1. Pb2LuAl3O8 (Pn-3m): DFT (r2SCAN) volume 14.8 Å³ per atom [lab value: volume = 14.59 Å³/atom (diffraction)]
2. 1T-titanium disulfide, uniaxially strained by +1% along [11-20]: rVV10 volume 19.6 Å³ per atom [lab value: unstrained TiS2 (P-3m1): volume = 18.96 Å³/atom (diffraction)]